Computed values

ErCeTe3 [Cmcm] by HSE06 (remark: 4f levels left out) → calculated bandgap 0.48 eV
PtIrMo [Imm2] by r2SCAN → calculated bandgap 0.00 eV
Rh8ScSr7Te8O48 [C2] by HSE06 → calculated bandgap 0.28 eV
W3Mg2Cs2O12 [P213] by HSE06 → calculated bandgap 6.39 eV
PdAgLiF5 [C2/c] by HSE06 → calculated bandgap 2.64 eV
orthorhombic Bi2SiO5 [Cmc21], [100] axis strained uniaxially by -2% by HSE06 → calculated bandgap 3.90 eV
NbP [Pnma], on the lattice of WP by HSE06 → calculated bandgap 0.00 eV; vs measured: unstrained NbP (I41md): band gap 0 eV (a metal, no gap)
Nb2Mo4IrRh [Pm] by PBEsol → calculated bandgap 0.00 eV